Computed values

With r²SCAN+rVV10, we obtain for Nb(110)/MgTiO3(10−14) an interfacial separation of 1.43 angstrom.

With PBEsol+DMFT at 600 K with a fixed double counting, we obtain for CoPd6PtSi4 [P-62m] (double counting: fixed, bands: pbesol, kelvin: 600) a DMFT magnetic-ion character of the band-edge states (lesser of the two edge values, 0 if there is no gap or a broad band defines it) of 0.00 %.

Calculations on CsCoNp2S4 [Cmcm] with HSE06 yield a computed VBM–CBM gap of 0.42 eV.

With DD-RSH-CAM, we obtain for a N atom occupying an O lattice site in bismuth copper oxyselenide [P4/nmm] a (0/−) level relative to the valence band maximum of 0.00 eV and a (0/−) level's depth below the conduction band minimum of 1.26 eV.

With PBEsol, we obtain for NaCl-type tin selenide a compression modulus of 55 GPa. As measured, SnSe (alpha-SnSe, GeS type, orthorhombic Pnma) has a bulk modulus of 31.1 GPa (synchrotron powder XRD in DAC).

Calculations on Pt2O3F2 [P-1] with r2SCAN yield a total spin moment (SOC included) of 0.00 μB per formula unit.

With r2SCAN, we obtain for Sc2Rh4Ga3 [C2/m] an orbital-resolved DOS at E_F for Sc 3d (eV⁻¹ per Sc atom) of 0.25, an orbital-resolved DOS at E_F for Rh 4d (eV⁻¹ per Rh atom) of 0.22, an orbital-resolved DOS at E_F for Ga 4s (eV⁻¹ per Ga atom) of 0.038 and an orbital-resolved DOS at E_F for Ga 4p (eV⁻¹ per Ga atom) of 0.19.

Calculations on Li4Bi2O5 [P-1] with r²SCAN + spin-orbit coupling yield a r2SCAN+SOC band gap of 2.85 eV.

Calculations on TlErTe2 [R-3m] with r²SCAN+rVV10 and r²SCAN yield a strongest infrared line wavenumber of 106 1/cm, an I_IR of the strongest band of 494 km/mol, a total infrared intensity of 744 km/mol and a highest polar LO phonon frequency of 161 1/cm.

With r2SCAN, we obtain for ZrTaMnRu [P4mm] a n(Zr 4d) per atom summed over filled states of 3.0, a band center ε_4d − E_F of occupied Zr states of -2.67 eV, a n(Ta 5d) per atom summed over filled states of 3.8, a band center ε_5d − E_F of occupied Ta states of -3.12 eV, a n(Mn 3d) per atom summed over filled states of 6.0 and a band center ε_3d − E_F of occupied Mn states of -1.77 eV.

With HSE06, we obtain for KCeCl5 [C2/c] a computed E_g^dir of 2.90 eV, a computed electronic band gap E_g with SOC included of 2.74 eV and a computed spin-orbit-corrected direct band-gap energy of 2.74 eV.

Calculations on MoNi3P2 [Pmc21] with r2SCAN yield an interband imaginary permittivity ε″ at 0.5 eV of 44, an interband imaginary permittivity ε″ at 0.75 eV of 55, an interband imaginary permittivity ε″ at 1 eV of 39, an interband imaginary permittivity ε″ at 1.25 eV of 29, an interband imaginary permittivity ε″ at 1.5 eV of 25 and an interband imaginary permittivity ε″ at 2 eV of 21.

With r2SCAN, we obtain for MgZr2Ni2 [P4/mbm] a worst-axis resistivity scaling figure of merit ρ_0 × λ of 20.7 ×10⁻¹⁶ Ω m².

Calculations on Ac2CdBr8 [C2/m] with r²SCAN+rVV10 yield an energy above hull (E_hull) of 59 meV atom⁻¹, a cohesive energy (E_coh) of 3.86 eV atom⁻¹, a density ρ of 5.53 g/cm^3 and a formation enthalpy with spin-orbit coupling of -1.961 eV atom⁻¹.

Calculations on FeIr3Rh [Cm] with PBEsol+DMFT (remark: not the ground state) yield a largest paramagnetic-state d-shell local moment at long times of 1.912 Bohr magnetons, a largest instantaneous d-shell magnetic moment of 2.466 Bohr magnetons and a quasiparticle mass enhancement 1/Z of 2.529.

With r2SCAN, we obtain for Sr2CoCuN [P4/mmm] an average cobalt spin moment with its induced spin polarisation included of 0.78 Bohr magnetons.

With r2SCAN, we obtain for Zr2NbC2 [C2/m] a cell volume per atom of 14.9 Å^3/atom.

With r2SCAN, we obtain for Zr2Mo3Si4 [Pnma] an orbital-resolved DOS at E_F for Zr 4d (eV⁻¹ per Zr atom) of 0.63, an orbital-resolved DOS at E_F for Mo 4d (eV⁻¹ per Mo atom) of 0.90 and an orbital-resolved DOS at E_F for Si 3p (eV⁻¹ per Si atom) of 0.11.

With PBE0, we obtain for a defect pair of a Hf atom occupying a Zr lattice site and a H interstitial in monoclinic zirconia a binding energy (Hf_{Zr}^{0} + H_{i}^{+} -> (Hf_{Zr}–H_{i})^{+}, energy released on pairing) of 0.01 eV and a binding energy (Hf_{Zr}^{0} + H_{i}^{-} -> (Hf_{Zr}–H_{i})^{-}, energy released on pairing) of 0.01 eV.

With r²SCAN+rVV10, we obtain for C20H22AuF6N2O6Sb [P-1] a mean Bader atomic volume of fluorine of 16.3 Å³.

With r2SCAN, we obtain for Gd3BiO3 [C2/m] an E_form of -2.96 eV atom⁻¹.

Calculations on interstitial O in α-alumina with PBE0 yield a metastable (0/−) level relative to the valence band maximum of 5.07 eV and a metastable (−/2−) level relative to the valence band maximum of 4.22 eV.

With r2SCAN, we obtain for V2RhPt [Cmmm] a density of states at the Fermi energy including spin-orbit interaction of 0.83 per eV per atom and a cohesive energy E_c including the spin-orbit interaction of 5.44 eV atom⁻¹.

With TASK, we obtain for MgInGaTe4 [I-4] a computed smallest vertical gap minus fundamental gap at the TASK level of 0.21 eV.

Calculations on NaBaYWO6 [F-43m] with r2SCAN yield an absolute value of the nuclear quadrupole coupling constant of oxygen of 0.527 MHz and a highest ν_NQR(O) of 0.155 MHz.

With r²SCAN+rVV10 with HSE06 band edges, we obtain for an Ag(100) contact on Ba3P2O8(0001), fit 2 (remark: this method failed a lab check: a barrier's change between two metals on one substrate) an electron barrier height of 4.53 eV and a hole barrier height of 2.52 eV.

With r²SCAN+rVV10, we obtain for Mg(XeF2)2(AsF6)2 [Pbam] an absolute value of the nuclear quadrupole coupling constant of arsenic of 36.9 MHz, a highest ν_NQR(As) of 18.9 MHz, an EFG tensor eigenvalue V_zz for Xe of 256 ×10²¹ V/m², a xenon electric field gradient (EFG) asymmetry parameter of 0.01, an absolute value of the nuclear quadrupole coupling constant of xenon of 707 MHz and a highest ν_NQR(Xe) of 353 MHz.

Calculations on the Ca4P2O(001)/Si(100) interface, fit 3 with r²SCAN+rVV10 yield a shortest nearest-neighbour distance across the interface of 2.37 angstrom and an interface dipole of -2.18 eV.

With PET-OMat-S (machine-learned potential), we obtain for Nb5Re2 [R-3m] an E_form of -0.20 eV atom⁻¹.

Calculations on Li2HgZnCl6 [R3] with r2SCAN yield an in-plane electron effective mass m*_ab of 0.55 m_0 and a m_e*[001] of 0.51 m_0.

Calculations on Tl3RhPa2Se6 [C2/m] with r²SCAN+rVV10 yield a computed VBM–CBM gap of 0.00 eV.

With r2SCAN, we obtain for HP-bismuth oxide a lowest ω_opt(Γ) (< 0 if imaginary) of 17.56 1/cm, a relative permittivity ε_r (electronic contribution, averaged over directions) of 6.383, a mean long-wavelength refractive index of 2.526 and a birefringence n_∥ − n_⊥ relative to the optic axis of 0.038. As measured, Bi2O3 (α (bismite), P21/c) has a refractive index of 2.42 (at 589 nm).